## Ba4Zr3O10 (I4/mmm)
PBEsol results
volume per atom: 15.4 Å³ per atom

## NaBe2Zn2P3 (R3m), ordered, space group R3m, 67% unlike pairs
PBEsol results
volume per atom: 16.3 Å³ per atom

## C13H14N2O3 (P-1)
r²SCAN+rVV10 results
volume per atom: 9.0 Å³ per atom

## NaClF (I4/mmm), under biaxial strain of +0.8% in the (110) plane
r2SCAN results
volume per atom: 17.1 Å³ per atom

## Fe2Pt8Zn (C2/m)
r2SCAN results
volume per atom: 14.7 Å³ per atom

## C32H34N2O2S2 (P-1), at 3 GPa
rVV10 results
volume per atom: 7.8 Å³ per atom
measured: C32H34N2O2S2 (P-1) at ambient pressure: volume = 9.44 Å³/atom (173 K, diffraction)

## tellurium dioxide (Ima2)
SG4 results
volume per atom: 16.4 Å³ per atom
measured: TeO2 (P41212): volume = 14.70 Å³/atom (diffraction)

## Ti3SSe5 (P3m1)
rVV10 results
volume per atom: 22.0 Å³ per atom

## Sc4In2BN7 (I4mm)
PBEsol results
volume per atom: 11.2 Å³ per atom

## Na2MnTi2Te6 (C2/m)
r²SCAN+rVV10 results
volume per atom: 28.3 Å³ per atom

## La3Y2AlO9 (P3m1)
MACE-MPA-0+D3(BJ) (machine-learned potential) results
volume per atom: 14.1 Å³ per atom

## LaMg3N3 (P63/mmc)
r²SCAN+rVV10 results
volume per atom: 14.2 Å³ per atom

## MoPt9Cu2 (P4/mmm)
r2SCAN results
volume per atom: 14.7 Å³ per atom

## LaMn2Al9 (P6/mmm)
r2SCAN results
volume per atom: 17.9 Å³ per atom

## Cs2TaCl6 (P-3m1)
MS-PBEl results
volume per atom: 35.3 Å³ per atom
measured: Cs2TaCl6 (Fm-3m): volume = 30.10 Å³/atom (200 K, diffraction)

## La3IrGa3Si2 (P-62m)
r2SCAN results
volume per atom: 22.0 Å³ per atom

## Zn4SnGeO8 (C2/m)
r2SCAN results
volume per atom: 11.1 Å³ per atom

## WCo7 (Fm-3m)
LDA results
volume per atom: 10.5 Å³ per atom

## BaSbI (P21/m)
r²SCAN+rVV10 results
volume per atom: 37.7 Å³ per atom

## CsGaUS4 (P21/m)
r²SCAN+rVV10 results
volume per atom: 26.9 Å³ per atom

## Rb2CuHgCl6 (I4/mmm)
r²SCAN+U+rVV10 results
volume per atom: 26.8 Å³ per atom

## BiVO3 (R3c)
PBEsol results
volume per atom: 11.9 Å³ per atom

## Cs2NaAl3F12 (R-3m)
r2SCAN results
volume per atom: 14.4 Å³ per atom
measured: volume = 14.44 Å³/atom (diffraction)

## Sr3PuTe4 (P4/mmm)
r²SCAN+rVV10 results
volume per atom: 35.7 Å³ per atom

## Lu2CoAl3 (P63/mmc)
r2SCAN results
volume per atom: 17.7 Å³ per atom

## uranium nitride chloride (P4/nmm)
r2SCAN results
volume per atom: 18.1 Å³ per atom
measured: volume = 17.97 Å³/atom (diffraction)

## CaMgS2 (Cmcm)
r2SCAN results
volume per atom: 22.3 Å³ per atom

## Ga2Al3N5 (Imm2), at 10 GPa
r2SCAN results
volume per atom: 10.3 Å³ per atom

## RuPt3 (P4/mmm)
PBEsol results
volume per atom: 14.6 Å³ per atom

## Fe5Co6Si (Immm)
r2SCAN results
volume per atom: 11.3 Å³ per atom

## LaNiZn2 (R3m)
r2SCAN results
volume per atom: 19.6 Å³ per atom

## Al6Te2Se3S (P3m1), +1% biaxial strain in the (0001) plane
HSE06+D3 results
volume per atom: 27.1 Å³ per atom